Simulation summary

1. CrNb [Pm-3m]: r2SCAN compression modulus 179 GPa
2. Y3GdO6 [C2]: r2SCAN and HSE06 ε_s 12.9
3. CuCa2O2Br2 [I4/mmm], T = 300 K: r2SCAN+rVV10 median phonon group velocity (heat-carrying modes, κ_max direction) 2.3 km s⁻¹, median τ_ph (heat carriers, highest-κ direction) 3.4 ps
4. TiCuBaS3 [Cmcm]: r2SCAN first moment of the normalized barium partial phonon density of states 88 cm-1, first moment of the normalized copper partial phonon density of states 134 cm-1, first moment of the normalized titanium partial phonon density of states 175 cm-1, first moment of the normalized sulfur partial phonon density of states 241 cm-1
5. Cd2MgCs2Te4 [C2/m]: HSE06 calculated VBM–CBM gap 2.48 eV
6. PdZn2 [P-3m1]: PBEsol lowest ω_opt(Γ) (< 0 if imaginary) 95.67 cm-1
7. HfInNaF6 [P312], +3% isotropic strain within the (10-10) plane: AK13 harmonic mean of the directional hole effective masses 2.318 m_e
8. CrS2 (chromium disulfide) [R3m], T = 300 K: r2SCAN+rVV10 a-axis lattice thermal conductivity of a single 100 nm grain 35 W m-1 K-1, phonon thermal conductivity in the b direction inside one 100 nm grain 35 W m-1 K-1, lattice thermal conductivity along the c axis within a single 100 nm grain 1.3 W m-1 K-1
9. Ga4Hf2Y [I4/mmm]: r2SCAN interband part of Im ε(ω) at a photon energy of 0.5 eV 55, interband part of Im ε(ω) at a photon energy of 0.75 eV 43, interband part of Im ε(ω) at a photon energy of 1 eV 23, interband part of Im ε(ω) at a photon energy of 1.25 eV 21, interband part of Im ε(ω) at a photon energy of 1.5 eV 20, interband part of Im ε(ω) at a photon energy of 2 eV 13
10. 2H-silver aluminum oxide: B3PW91 calculated VBM–CBM gap 3.23 eV [expt.: AgAlO2 (Pna21): band gap 2.8 eV (powder)]
11. InZn2Y2 [P4/mbm]: PBEsol compression modulus 71 GPa
12. Ga2AgTe4 [P-42m]: r2SCAN+rVV10 E_form -0.27 eV per atom
13. Au2PdMg [P4/mmm]: PBEsol+SOC superconducting transition temperature for μ* = 0.10 0.00 K, superconducting transition temperature for μ* = 0.16 0.00 K
14. B1 cadmium sulphide, +2% isotropic strain within the (001) plane: AM05 energy relative to the unstrained structure 7.455 meV atom⁻¹, ⟨σ_∥⟩ (tension positive) 2.826 GPa
15. langbeinite-type K2Zn2S3O12: r2SCAN compression modulus 62 GPa
16. CrRh2Sb [I4/mmm]: r2SCAN antimony 5p occupation number per atom 3.3, occupied Sb 5p band center relative to the Fermi level -5.24 eV